Within r²SCAN, Fe3V4Sc2C3 [C2/c] is found to have an energy of formation of -0.44 eV per atom.
CuY3O6 [P2/m] was studied in r²SCAN, where its mean distance from Y to its 6 nearest neighbours equals 2.313 Å.
C5H10Cl3MoO2 [P-1] was studied in r2SCAN+rVV10, where its shear modulus equals 6.1 GPa, its Young's modulus equals 15.7 GPa, its Poisson ratio equals 0.28, its density equals 2.04 g/cm³, its hydrostatic bulk modulus equals 11.4 GPa and its universal anisotropy index equals 1.4.
La3Si [Pnma] was studied in r²SCAN, where its shear modulus equals 19 GPa and its Young's modulus equals 47 GPa.
Within r²SCAN, PdRbF4 [C2/c] is found to have a distance to the next valence band of its spin of 0.00 eV.
Within LDA, TaSn2ScO6 [Fm-3m] is found to have a hole mass (harmonic mean over directions) of 0.362 m_e.
Within r²SCAN, RuAlSrO6 [P312] is found to have a mean phonon frequency of 379 cm-1, a Debye temperature of the mean phonon frequency of 726 K, a widest phonon gap of 32 cm-1, a zero point energy of 70.4 meV/atom and an isochoric specific heat at 298 K of 0.532 J/(g K).
As measured, SrO2H2 (Pnma) has a formation enthalpy of -959 kJ/mol (298 K). SrO2H2 [Pnma] was studied in optB86b-vdW, where its energy of formation equals -1.94 eV per atom.
CoMnTa [Imma] was studied in r²SCAN, where its permittivity at 633 nm (ε1) equals 1.3 and its permittivity at 633 nm (ε2) equals 34.
SnTiLaO6 [I-4] was studied in PBEsol (remark: doubtful: the cell and its end members may not have kept one structure), where its energy of mixing from LaTi2O6 and LaSn2O6 in the I-42m structure equals 5.584 meV/atom.
Within r2SCAN, against HSE06's band edges, F_N in ordered Ga0.75Al0.25N [Pmn2_1] is found to have a defect's donor level, below the conduction-band bottom of 1.06 eV and a depth of F's deepest level of 1.06 eV.
MoWSe2S2 [P-3m1] was studied in r2SCAN+rVV10, where its nearest neighbours (W–S) equals 2.42 Å and its nearest neighbours (Mo–Se) equals 2.51 Å.
Cu4CoTa [F-43m] was studied in HSE06 (remark: doubtful: a missing or small moment may come from starting with too little spin, or none), where its density of states within about 0.2 eV of the Fermi level equals 0.130 states/eV per atom.
Within r²SCAN, Ag2SrGeSeS3 [P1] is found to have a gap slope with pressure of -27.0 meV/GPa, a calculated gap slope with log volume of 1.12 eV, a calculated least direct gap slope with log volume of 2.02 eV and a hydrostatic bulk modulus of 41.5 GPa.
When PtGe (Pnma) is measured, the volume is 16.14 Å³/atom (diffraction). orthorhombic PtGe was studied in BLYP, where its volume equals 18.2 Å³ per atom.
Within PBEsol+SOC, Ni4Pt3Fe [Immm] is found to have a net moment of 0.85 μB per atom.
Fm-3m Pt(100) on P63/mmc Ti2InN(10-10), fit 3 was studied in r2SCAN+rVV10, where its work of separation equals 3.26 J/m², its shortest distance across equals 2.48 Å and its contact potential equals 1.88 eV.
Within r²SCAN, Al3Li4Ge3O12Br [P-43n] (remark: signs depend on the cell's orientation) is found to have a piezoelectric strain coefficient (d14) of 4.7 pC/N.
FeScO3 [Amm2] was studied in HSE06 (remark: not the ground state), where its lowest optical phonon at the zone centre (negative if imaginary) equals 195.6 cm⁻¹.
Within r2SCAN with HSE06 band edges, Y2Au/AlN(10-10) (remark: this method failed its lab check) is found to have an electron barrier of 2.82 eV and a hole barrier of 2.78 eV.
Within r²SCAN, Ta3ZrLaO11 [C2] is found to have an elastic constant (C46) of -1.4 GPa.
SnCa2Te3 [C2/m] was studied in HSE06, where its volume equals 32.6 Å³ per atom.
In3Pd12Hf [P4/mmm] was studied in r²SCAN, where its field gradient Vzz (Hf) equals -0.59 ×10²¹ V/m², its field gradient's asymmetry (Hf) equals 0.00, its quadrupole coupling size (Hf) equals 48.4 MHz and its highest NQR line (Hf) equals 10.4 MHz.
Rb2CO3 [P21/c] was studied in vdW-DF3-opt2, where its calculated least direct gap equals 3.60 eV.